Experimentally, TaC (Fm-3m) has a Sommerfeld coefficient of 3.1 mJ/(mol K²) (from the normal state's heat capacity, on a pressed powder). We ran PBEsol with the coupling to phonons on cubic TaC and found that its Sommerfeld coefficient γ is 2.55 mJ/(mol K²).